We ran r2SCAN on WCdAs2 in P-6m2 and found that its density is 8.71 g/cm³, its energy above competing phases is 182 meV/atom, its cohesive energy is 3.64 eV/atom and its states at Fermi level is 0.53 per eV per atom.
We ran PBEsol on hafnium tungsten tantalum oxide (HfW2TaO8) in P2/m, #10 and found that its theoretical band gap is 0.00 eV.
When Tl2CdAs2Te5 in P3m1 is calculated with r2SCAN, the density is 6.79 g/cm³, the energy above competing phases is 50 meV/atom and the cohesive energy is 2.42 eV/atom.
When sodium tantalum selenide (Na3TaSe4) in I-43m, #217 is calculated with HSEsol, the net magnetic moment is 0.00 μB/atom.
We ran PBEsol+DMFT at 600 K with a fixed double counting, paramagnetic on V2O4F in Pmmn (double counting: fixed, kelvin: 600) and found that its paramagnet's gap by DMFT is 0.0 eV, its mass enhancement by DMFT is 1.7, its electronic heat capacity coefficient γ by DMFT, per formula unit is 11.6 mJ/(mol K²), its paramagnet's largest lasting local moment along one axis by DMFT is 0.4 μB and its largest instantaneous local moment along one axis by DMFT is 1.55 μB.
When α-rhombohedral B is calculated with r2SCAN+rVV10, the volume is 7.2 Å³/atom. Experimentally, B (R-3m) has a volume of 7.32 Å³/atom (diffraction).
When manganese nickel germanide (Mn2NiGe2) in Pmma, #51 is calculated with r2SCAN, the density is 7.27 g/cm³, the energy above competing phases is 33 meV/atom, the cohesive energy is 3.99 eV/atom and the states at Fermi level is 0.45 per eV per atom.
When sodium tin nitride (NaSnN) in P6_3mc, #186 is calculated with rev-vdW-DF2, the density is 4.89 g/cm³ and the energy above competing phases is 4 meV/atom.
We ran LDA on the (010) ordered Ge2.5Si1.5C surface in Cm, #8 (film thickness 3.7 Å) and found that its theoretical smallest direct gap is 0.787 eV.
We ran r2SCAN+rVV10 on the (101) facet of strontium sulfide (SrS3) in P-42_1m, #113 and found that its surface semilocal ionisation energy is 4.97 eV and its surface semilocal electron affinity is 3.14 eV.
When Pt2BeZn intermetallic in P4/mmm, #123 is calculated with PBEsol, the resistivity at 300 K of a square wire 8 nm wide is 12.3 μΩ cm.
We ran PBEsol on zinc indium gallium selenide (ZnInGaSe4) in I-4, #82 (remark: doubtful) and found that its mean electronic relative permittivity is 8.298 and its long-wavelength refractive index (mean over directions) is 2.881.